First-principles data

Q: What does SCAN give for InBNP (R3m)?
A: The formation energy is -0.3 eV/atom.

Experimentally, unstrained InP (F-43m) has a volume of 25.27 Å³/atom (diffraction).
Task: estimate the PBE result for cubic InP (F-43m) (uniaxially strained by +1.2% along [110]).
Answer: atomic volume 27 A^3/atom

Q: What does VASP (PBEsol with hybrid band edges) give for Be-doped BAs (10^19.62 cm⁻³) grown at 900 °C with an anion share of 0.6?
A: The log₁₀ of the valence-band hole concentration in cm⁻³ is 19.62, the thermal ionisation energy of the acceptor is 0.0474 eV, the log₁₀(solubility/cm⁻³) is 19.22 and the supersaturation Δμ is 0.192 eV.

In experiments on KVO3 (Pbcm), the band gap is 3.1 eV (powder, 295 K, diffuse reflectance).
Q: What does HSE06 give for KVO$_{3}$ (Pbcm)?
A: The calculated minimum vertical gap between the valence and conduction bands is 4.66 eV.

Q: What does r2SCAN give for Ca2MgPN (Ima2)?
A: The electronic part of the relative permittivity (ε$_{el}$) is 7.07, the min. optical phonon freq. (Γ point) is 32 cm^-1, the frequency of the highest optical mode at the Γ point (LO–TO splitting included) is 547 cm^-1 and the mean polar phonon frequency is 125 cm^-1.

Experiment gives unstrained CdO (rocksalt, Fm-3m) a highest zone-centre phonon of 262 cm⁻¹ (infrared measurements).
Task: estimate the PBEsol result for monteponite (CdO) (+1.5% (111) biaxial strain) (remark: without LO-TO splitting).
Answer: maximum zone-center phonon frequency (no LO-TO splitting) 244 cm^-1

Task: estimate the HSE06 result for SrGa$_{2}$O$_{4}$ (R-3m).
Answer: magnetic moment 0.0 μB per atom

Q: What does r2SCAN with spin-orbit coupling, self-consistent give for FeRhO3 (R-3)?
A: The magnetic anisotropy constant K (r²SCAN, self-consistent) is 0.35 MJ/m³ and the magnetocrystalline anisotropy energy per magnetic site in r2SCAN with self-consistent spin-orbit coupling is 0.114 meV.